| compound | symmetry | experiment | theory | remark | result |
|---|---|---|---|---|---|
| ZnCu2SiSe3S | Cm | - | r2SCAN | - | phononic thermal conductivity κph parallel to the crystallographic a axis at 300 K from the BTE at the r2SCAN level 5.29 W/mK; lattice thermal conductivity along the b axis at 300 K (BTE, r2SCAN) 5.22 W/mK; κL,c(300 K) from DFT (r2SCAN) + phonon BTE 5.22 W/mK; Λ50 at 300 K (phonon BTE, r2SCAN) 163.9 nm; Tr(κL)/3 of the isotopically pure material at 300 K (BTE, r2SCAN functional) 5.33 W/mK; four-phonon contribution to the total scattering rate of heat-carrying phonons at 300 K (BTE, r2SCAN) 11.3 % |
| Hg4As3P5 | P1 | - | r2SCAN+rVV10 | - | phononic thermal conductivity κph parallel to the crystallographic a axis at 300 K from the BTE at the r2SCAN level 1.41 W/mK; lattice thermal conductivity along the b axis at 300 K (BTE, r2SCAN) 1.43 W/mK; κL,c(300 K) from DFT (r2SCAN) + phonon BTE 2.03 W/mK; Λ50 at 300 K (phonon BTE, r2SCAN) 37.2 nm; Tr(κL)/3 of the isotopically pure material at 300 K (BTE, r2SCAN functional) 1.63 W/mK; four-phonon contribution to the total scattering rate of heat-carrying phonons at 300 K (BTE, r2SCAN) 12.2 % |
| olivine-type TmNaGeO4 | - | - | r2SCAN | - | phononic thermal conductivity κph parallel to the crystallographic a axis at 300 K from the BTE at the r2SCAN level 4.22 W/mK; lattice thermal conductivity along the b axis at 300 K (BTE, r2SCAN) 6.48 W/mK; κL,c(300 K) from DFT (r2SCAN) + phonon BTE 4.76 W/mK; Λ50 at 300 K (phonon BTE, r2SCAN) 42.5 nm; Tr(κL)/3 of the isotopically pure material at 300 K (BTE, r2SCAN functional) 5.20 W/mK; four-phonon contribution to the total scattering rate of heat-carrying phonons at 300 K (BTE, r2SCAN) 4.7 % |
| Ge-I | - | thermal conductivity 60 W/(m K) (bulk), thermal conductivity 0.6 W/(cm K), or 60 W/(m K) (diamond, 300 K) | r2SCAN | - | phononic thermal conductivity κph parallel to the crystallographic a axis at 300 K from the BTE at the r2SCAN level 62.39 W/mK; lattice thermal conductivity along the b axis at 300 K (BTE, r2SCAN) 62.39 W/mK; κL,c(300 K) from DFT (r2SCAN) + phonon BTE 62.39 W/mK; Λ50 at 300 K (phonon BTE, r2SCAN) 355.3 nm; Tr(κL)/3 of the isotopically pure material at 300 K (BTE, r2SCAN functional) 70.80 W/mK; four-phonon contribution to the total scattering rate of heat-carrying phonons at 300 K (BTE, r2SCAN) 8.2 % |
| Ba2SiSe4 | P21/m | - | r2SCAN | - | phononic thermal conductivity κph parallel to the crystallographic a axis at 300 K from the BTE at the r2SCAN level 0.54 W/mK; lattice thermal conductivity along the b axis at 300 K (BTE, r2SCAN) 0.64 W/mK; κL,c(300 K) from DFT (r2SCAN) + phonon BTE 0.63 W/mK; Λ50 at 300 K (phonon BTE, r2SCAN) 10.9 nm; Tr(κL)/3 of the isotopically pure material at 300 K (BTE, r2SCAN functional) 0.60 W/mK; four-phonon contribution to the total scattering rate of heat-carrying phonons at 300 K (BTE, r2SCAN) 17.9 % |
| Ca2RaO3 | P-3m1 | - | r2SCAN | - | phononic thermal conductivity κph parallel to the crystallographic a axis at 300 K from the BTE at the r2SCAN level 3.21 W/mK; lattice thermal conductivity along the b axis at 300 K (BTE, r2SCAN) 3.21 W/mK; κL,c(300 K) from DFT (r2SCAN) + phonon BTE 2.33 W/mK; Λ50 at 300 K (phonon BTE, r2SCAN) 7.4 nm; Tr(κL)/3 of the isotopically pure material at 300 K (BTE, r2SCAN functional) 2.92 W/mK; four-phonon contribution to the total scattering rate of heat-carrying phonons at 300 K (BTE, r2SCAN) 10.2 % |
| γ-Y2Si2O7 | - | Y2Si2O7 (C2/m): thermal conductivity 5.4 W/(m K) (295 K), thermal conductivity 6.3 W/(m K) (polycrystal, 295 K, steady-state thermoreflectance) | r2SCAN | - | phononic thermal conductivity κph parallel to the crystallographic a axis at 300 K from the BTE at the r2SCAN level 5.61 W/mK; lattice thermal conductivity along the b axis at 300 K (BTE, r2SCAN) 5.71 W/mK; κL,c(300 K) from DFT (r2SCAN) + phonon BTE 6.18 W/mK; Λ50 at 300 K (phonon BTE, r2SCAN) 36.3 nm; Tr(κL)/3 of the isotopically pure material at 300 K (BTE, r2SCAN functional) 5.88 W/mK; four-phonon contribution to the total scattering rate of heat-carrying phonons at 300 K (BTE, r2SCAN) 12.6 % |
| BiNdO2Cl2 | P4mm | - | r2SCAN | - | phononic thermal conductivity κph parallel to the crystallographic a axis at 300 K from the BTE at the r2SCAN level 4.53 W/mK; lattice thermal conductivity along the b axis at 300 K (BTE, r2SCAN) 4.53 W/mK; κL,c(300 K) from DFT (r2SCAN) + phonon BTE 1.17 W/mK; Λ50 at 300 K (phonon BTE, r2SCAN) 9.5 nm; Tr(κL)/3 of the isotopically pure material at 300 K (BTE, r2SCAN functional) 3.45 W/mK; 4ph share of heat-carrying phonon scattering at T = 300 K in r2SCAN 7.7 % |
| Co2ZnO4 | P2/m | - | r2SCAN | - | phononic thermal conductivity κph parallel to the crystallographic a axis at 300 K from the BTE at the r2SCAN level 12.44 W/mK; lattice thermal conductivity along the b axis at 300 K (BTE, r2SCAN) 17.05 W/mK; κL,c(300 K) from DFT (r2SCAN) + phonon BTE 5.53 W/mK; Λ50 at 300 K (phonon BTE, r2SCAN) 8.4 nm; Tr(κL)/3 of the isotopically pure material at 300 K (BTE, r2SCAN functional) 11.37 W/mK; four-phonon contribution to the total scattering rate of heat-carrying phonons at 300 K (BTE, r2SCAN) 16.1 % |
| La2GeP | Cmcm | - | r2SCAN | without scattering by electrons; metallic, and in good metals electrons carry most of the heat; the lattice part leaves out scattering by electrons, so may be too high | phononic thermal conductivity κph parallel to the crystallographic a axis at 300 K from the BTE at the r2SCAN level 6.77 W/mK; lattice thermal conductivity along the b axis at 300 K (BTE, r2SCAN) 2.37 W/mK; κL,c(300 K) from DFT (r2SCAN) + phonon BTE 4.93 W/mK; Tr(κL)/3 of the isotopically pure material at 300 K (BTE, r2SCAN functional) 4.73 W/mK; phonon thermal conductivity κph in the direction where it is highest, from the Boltzmann equation with r2SCAN at 300 K 6.77 W/mK |
| α-WSnO4 | - | - | r2SCAN | - | phononic thermal conductivity κph parallel to the crystallographic a axis at 300 K from the BTE at the r2SCAN level 1.90 W/mK; lattice thermal conductivity along the b axis at 300 K (BTE, r2SCAN) 1.64 W/mK; κL,c(300 K) from DFT (r2SCAN) + phonon BTE 1.62 W/mK; Λ50 at 300 K (phonon BTE, r2SCAN) 1.6 nm; Tr(κL)/3 of the isotopically pure material at 300 K (BTE, r2SCAN functional) 1.73 W/mK; four-phonon contribution to the total scattering rate of heat-carrying phonons at 300 K (BTE, r2SCAN) 20.0 % |
| Tb2Te3 | Fddd | - | r2SCAN | - | phononic thermal conductivity κph parallel to the crystallographic a axis at 300 K from the BTE at the r2SCAN level 2.07 W/mK; lattice thermal conductivity along the b axis at 300 K (BTE, r2SCAN) 2.29 W/mK; κL,c(300 K) from DFT (r2SCAN) + phonon BTE 2.09 W/mK; Λ50 at 300 K (phonon BTE, r2SCAN) 70.6 nm; Tr(κL)/3 of the isotopically pure material at 300 K (BTE, r2SCAN functional) 2.16 W/mK; four-phonon contribution to the total scattering rate of heat-carrying phonons at 300 K (BTE, r2SCAN) 5.3 % |
| HfSr2O4 | Pbam | - | r2SCAN | - | phononic thermal conductivity κph parallel to the crystallographic a axis at 300 K from the BTE at the r2SCAN level 5.22 W/mK; lattice thermal conductivity along the b axis at 300 K (BTE, r2SCAN) 5.45 W/mK; κL,c(300 K) from DFT (r2SCAN) + phonon BTE 10.48 W/mK; Λ50 at 300 K (phonon BTE, r2SCAN) 25.5 nm; Tr(κL)/3 of the isotopically pure material at 300 K (BTE, r2SCAN functional) 7.07 W/mK; four-phonon contribution to the total scattering rate of heat-carrying phonons at 300 K (BTE, r2SCAN) 6.5 % |
| MnSmCsSe3 | Cmcm | - | r2SCAN+rVV10 | without scattering by spins | phononic thermal conductivity κph parallel to the crystallographic a axis at 300 K from the BTE at the r2SCAN level 2.26 W/mK; lattice thermal conductivity along the b axis at 300 K (BTE, r2SCAN) 0.66 W/mK; κL,c(300 K) from DFT (r2SCAN) + phonon BTE 1.31 W/mK; Tr(κL)/3 of the isotopically pure material at 300 K (BTE, r2SCAN functional) 1.44 W/mK; phonon thermal conductivity κph in the direction where it is highest, from the Boltzmann equation with r2SCAN at 300 K 2.26 W/mK |
| Be2GeO4 | P21/c | - | r2SCAN | - | phononic thermal conductivity κph parallel to the crystallographic a axis at 300 K from the BTE at the r2SCAN level 27.85 W/mK; lattice thermal conductivity along the b axis at 300 K (BTE, r2SCAN) 36.88 W/mK; κL,c(300 K) from DFT (r2SCAN) + phonon BTE 21.16 W/mK; Λ50 at 300 K (phonon BTE, r2SCAN) 161.2 nm; Tr(κL)/3 of the isotopically pure material at 300 K (BTE, r2SCAN functional) 29.37 W/mK; four-phonon contribution to the total scattering rate of heat-carrying phonons at 300 K (BTE, r2SCAN) 2.6 % |
| Mg4As2O9 | P-3c1 | - | r2SCAN | - | phononic thermal conductivity κph parallel to the crystallographic a axis at 300 K from the BTE at the r2SCAN level 10.83 W/mK; lattice thermal conductivity along the b axis at 300 K (BTE, r2SCAN) 10.83 W/mK; κL,c(300 K) from DFT (r2SCAN) + phonon BTE 10.43 W/mK; Λ50 at 300 K (phonon BTE, r2SCAN) 48.6 nm; Tr(κL)/3 of the isotopically pure material at 300 K (BTE, r2SCAN functional) 10.83 W/mK; four-phonon contribution to the total scattering rate of heat-carrying phonons at 300 K (BTE, r2SCAN) 3.9 % |
| PdTl2As4Se6S2 | P-1 | - | r2SCAN+rVV10 | - | phononic thermal conductivity κph parallel to the crystallographic a axis at 300 K from the BTE at the r2SCAN level 0.45 W/mK; lattice thermal conductivity along the b axis at 300 K (BTE, r2SCAN) 0.30 W/mK; κL,c(300 K) from DFT (r2SCAN) + phonon BTE 0.22 W/mK; Λ50 at 300 K (phonon BTE, r2SCAN) 4.8 nm; Tr(κL)/3 of the isotopically pure material at 300 K (BTE, r2SCAN functional) 0.33 W/mK; four-phonon contribution to the total scattering rate of heat-carrying phonons at 300 K (BTE, r2SCAN) 24.7 % |
| kesterite ZnAg2GeS4 | I-4 | - | r2SCAN+rVV10 | - | phononic thermal conductivity κph parallel to the crystallographic a axis at 300 K from the BTE at the r2SCAN level 0.74 W/mK; lattice thermal conductivity along the b axis at 300 K (BTE, r2SCAN) 0.74 W/mK; κL,c(300 K) from DFT (r2SCAN) + phonon BTE 0.58 W/mK; Λ50 at 300 K (phonon BTE, r2SCAN) 4.4 nm; Tr(κL)/3 of the isotopically pure material at 300 K (BTE, r2SCAN functional) 0.69 W/mK; four-phonon contribution to the total scattering rate of heat-carrying phonons at 300 K (BTE, r2SCAN) 33.2 % |
| In2CuPSe2 | I-4m2 | - | r2SCAN+rVV10 | - | phononic thermal conductivity κph parallel to the crystallographic a axis at 300 K from the BTE at the r2SCAN level 10.35 W/mK; lattice thermal conductivity along the b axis at 300 K (BTE, r2SCAN) 10.35 W/mK; κL,c(300 K) from DFT (r2SCAN) + phonon BTE 7.69 W/mK; Λ50 at 300 K (phonon BTE, r2SCAN) 292.0 nm; Tr(κL)/3 of the isotopically pure material at 300 K (BTE, r2SCAN functional) 9.52 W/mK; four-phonon contribution to the total scattering rate of heat-carrying phonons at 300 K (BTE, r2SCAN) 23.9 % |
| ZnBaO2 | P3121 | - | r2SCAN | - | phononic thermal conductivity κph parallel to the crystallographic a axis at 300 K from the BTE at the r2SCAN level 2.74 W/mK; lattice thermal conductivity along the b axis at 300 K (BTE, r2SCAN) 2.74 W/mK; κL,c(300 K) from DFT (r2SCAN) + phonon BTE 3.17 W/mK; Λ50 at 300 K (phonon BTE, r2SCAN) 42.2 nm; Tr(κL)/3 of the isotopically pure material at 300 K (BTE, r2SCAN functional) 2.89 W/mK; four-phonon contribution to the total scattering rate of heat-carrying phonons at 300 K (BTE, r2SCAN) 10.0 % |